Task: estimate the r2SCAN+rVV10 result for Dion–Jacobson rubidium lanthanum tantalate.
Answer: calculated smallest direct gap 2.96 eV

Task: estimate the r2SCAN+rVV10 result for GdNiRhSi2 [No. 119].
Answer: density ρ 7.95 g/cc, ΔE vs. competing phases 42 meV/atom, atomisation energy per atom 5.90 eV/atom and N(EF) 0.51 per eV per atom

Q: What does DFT (r2SCAN) give for EuHfIr2Pt4 [I4/mmm]?
A: The volume is 16.5 Å³ per atom.

Task: estimate the DD-r2SCANH with spin-orbit coupling result for H3ISr2 [No. 164].
Answer: calculated energy gap 3.97 eV

Task: estimate the DFT (r2SCAN) result for CaSe4SnSr2 [No. 8].
Answer: density ρ 4.61 g/cc and atomisation energy per atom 4.25 eV/atom

Task: estimate the r2SCAN+rVV10 result for rubidium metaarsenite [No. 57].
Answer: magnetic moment per atom 0.00 μB per atom

Q: What does DFT (PBE) give for Ca2NSbSr [No. 123] (remark: doubtful: the gap is so narrow that the bands may be inverted)?
A: The conduction-band effective mass is 0.14 m0.

Q: What does r2SCAN, at 300 K with vibrations give for BaO4Tb2 [No. 62]?
A: The V(300 K) from r2SCAN with phonon contributions is 15.95 Å³ per atom.

Q: What does DFT (r2SCAN) give for lithium orthotantalate [No. 31]?
A: The volume is 11.2 Å³ per atom.
When Li3TaO4 (C2/c) is measured, the volume is 9.43 Å³/atom (293 K, diffraction).

Q: What does PBE0 give for In4O4SSe [No. 187] (-1% biaxial strain in the (0001) plane)?
A: The calculated minimum direct energy gap is 0.630 eV.

Q: What does DFT (PBEsol) give for Al3CoO6 [No. 146]?
A: The PBEsol temperature derivative of pressure at constant volume and 300 K is 3.99 MPa/K.

Task: estimate the DFT (r2SCAN) result for AlB2-type yttrium diboride [No. 191] (at 12 GPa).
Answer: density of states within about 0.2 eV of the Fermi energy 0.281 states/eV per atom, average Fermi velocity 6.541 10⁵ m/s, intraband plasma frequency ωp (isotropic average) 5.377 eV, basal-plane Drude plasma energy ħω_p 5.620 eV, free-carrier plasma energy in the c direction 4.854 eV and ρ0λ averaged over transport directions 11.59 10⁻¹⁶ Ω m²

Q: What does DFT (PBE) give for magnesium germanium nitride [No. 166] (+1.6% uniaxial strain along [0001], other dimensions held)?
A: The energy difference ΔE with respect to the unstrained lattice is 3.087 meV/atom and the uniaxial tensile stress (negative in compression) is 6.443 GPa.

Q: What does DFT (r2SCAN) give for Fe8ScZr3 [No. 160]?
A: The magnetic moment per atom is 1.17 μB per atom.

Q: What does DFT (r2SCAN) give for Ba2O6PoTh [No. 148]?
A: The electronic contribution to the dielectric constant from r2SCAN is 4.75.

Task: estimate the DFT (PBEsol) result for CuRuTi2 [No. 99].
Answer: Debye temperature ΘD from the average sound velocity 421.0 K

Q: What does DFT (r2SCAN) give for FeLi2O4Pd [No. 10]?
A: The volume is 9.5 Å³ per atom.

Q: What does DFT (r2SCAN) give for norsethite-type barium manganese carbonate [No. 166]?
A: The largest atomic magnetic moment is 4.21 μB, the spontaneous magnetization is 0.00 T and the energy gain of the FM state over the most stable alternative spin configuration is -17 meV per magnetic atom.

Q: What does DFT (PBE) give for BeC2N4H2 [No. 9]?
A: The formation energy is -0.23 eV/atom.

Task: estimate the DFT (r2SCAN) result for Mn3Mo3O8 [R3m].
Answer: formation energy -1.97 eV/atom

Task: estimate the DFT (r2SCAN) result for Ba4CdIr4Tl [No. 47].
Answer: density ρ 10.07 g/cc, atomisation energy per atom 4.20 eV/atom and N(EF) 0.51 per eV per atom

Q: What does r2SCAN+rVV10 give for CuRbSb2Te4 [No. 11]?
A: The density ρ is 5.73 g/cc, the ΔE vs. competing phases is 49 meV/atom and the atomisation energy per atom is 2.88 eV/atom.

Q: What does DFT (PBEsol) give for ordered CdS0.5Te0.5 [No. 115] (-0.75% biaxial strain in the (001) plane)?
A: The Voigt–Reuss–Hill shear modulus is 14.70 GPa, the Young's modulus (Voigt–Reuss–Hill average) is 40.23 GPa, the elastic stiffness coefficient c11 is 77.65 GPa, the elastic stiffness coefficient c12 is 31.10 GPa and the elastic stiffness coefficient c13 is 44.57 GPa.

Task: estimate the r2SCAN+U result for lithium aluminum molybdate [No. 148].
Answer: ⁷Li QCC 0.549 MHz